Calculated properties

Hole transport in Ag<sub>2</sub>In<sub>2</sub>S<sub>3</sub>Te (C2) was studied in HSE06 + spin-orbit coupling, where its highest power factor normalised by the relaxation time at room temperature equals 11 ×10¹⁰ W/(m K² s), its highest power factor normalised by the relaxation time at 600 K equals 26 ×10¹⁰ W/(m K² s) and its highest power factor normalised by the relaxation time at 900 K equals 35 ×10¹⁰ W/(m K² s).

Within r2SCAN+U+rVV10, MnIn3Cl5 (I4/mcm) is found to have a shortest Mn–Cl bond length of 2.37 Å and a shortest In–Cl bond length of 3.03 Å.

Within vdW-DF2, GeNiRu<sub>3</sub>Si<sub>2</sub>Zr<sub>2</sub> (Amm2) is found to have an electronic density of states near the Fermi level (within about 0.2 eV) of 0.637 states/eV per atom.

Within r2SCAN, SrZn<sub>4</sub> (I4/mmm) is found to have a real permittivity ε′ at 633 nm of -13 and an optical dielectric constant (imaginary part, 633 nm) of 14.

Within r2SCAN, an isolated Mn solute atom in Al<sub>5</sub>Rh<sub>2</sub> (P6<sub>3</sub>/mmc) (remark: it replaces Rh) is found to have a heat of solution ΔH<sub>sol</sub> at the solubility limit of 0.41 eV, a solute-induced volume change of -0.9 Å³ per solute atom and a solute magnetic moment of 2.4 μ_B.

Within r2SCAN + spin-orbit coupling, C<sub>15</sub>H<sub>23</sub>NO (C2) is found to have a VB spin splitting of 0.00 meV and a spin splitting of the conduction band of 0.00 meV.

AsRhS (Pca2<sub>1</sub>) was studied in r2SCAN, where its vibrational Helmholtz energy A<sub>vib</sub> at 50 K equals 46 meV/atom, its vibrational Helmholtz energy A<sub>vib</sub> at 100 K equals 45 meV/atom, its vibrational Helmholtz energy A<sub>vib</sub> at 200 K equals 34 meV/atom, its vibrational Helmholtz energy A<sub>vib</sub> at 298 K equals 14 meV/atom, its vibrational Helmholtz energy A<sub>vib</sub> at 600 K equals -88 meV/atom and its vibrational Helmholtz energy A<sub>vib</sub> at 1000 K equals -281 meV/atom.

Within r2SCAN, AsSc<sub>4</sub>SeTe<sub>2</sub> (P2/m) is found to have a bare conduction-electron plasma energy E<sub>p</sub> of 3.22 eV, a lowest of the three principal unscreened plasma energies of 2.27 eV, a lowest plasmon energy of 17.27 eV, a solar-weighted absorptance of an optically thick sample of 58 %, a visible transmittance T<sub>vis</sub> at a film thickness of 10 nm of 54 % and a hyperbolic bandwidth of 0.52 eV.

When NiSO4·H2O (C2/c) is measured, the bulk modulus is 60 GPa (monoclinic kieserite type (alpha), high-pressure crystallography). Within r2SCAN+U, NiSO4·H2O (C2/c) is found to have a slope of E<sub>g</sub> versus pressure of 46.0 meV/GPa, a calculated change in band gap per unit volumetric strain of -2.91 eV, a calculated change in the smallest direct energy gap per unit volumetric strain of -3.30 eV, a logarithmic derivative of the magnetic moment with respect to volume of 0.00 and a bulk modulus of 63.3 GPa.

Within r2SCAN + spin-orbit coupling, electrons in Nd2Zn6Ge3 (P-62m) (remark: The undoped crystal's own electrons and holes change the coefficient by 10 μV/K or more up to 10²¹ per cm³ at 300 K, up to 10²¹ at 600 K and up to 10²¹ at 900 K, and the second set's often at heavier doping and lower temperature too. Those values hang on the overlap, and on giving electrons and holes the same relaxation time. r2SCAN can close a real gap) is found to have a thermoelectric power (TEP) at 600 K with doping of 1e+18 per cubic centimetre of -16 uV/K, a thermoelectric power (TEP) at 600 K with doping of 1e+19 per cubic centimetre of -17 uV/K, a thermoelectric power (TEP) at 600 K with doping of 1e+20 per cubic centimetre of -20 uV/K and a thermoelectric power (TEP) at 600 K with doping of 1e+21 per cubic centimetre of -25 uV/K.

CdFrLiSe<sub>2</sub> (I-4m2) was studied in r2SCAN+rVV10, where its ab-plane hole mass equals 1.6 mₑ and its effective mass of holes in the c direction equals 1.1 mₑ.

Within r2SCAN+U, DyCrGeO5 (Pbam) (remark: 4f moments left out) is found to have a net spin moment of 0.00 Bohr magnetons per atom.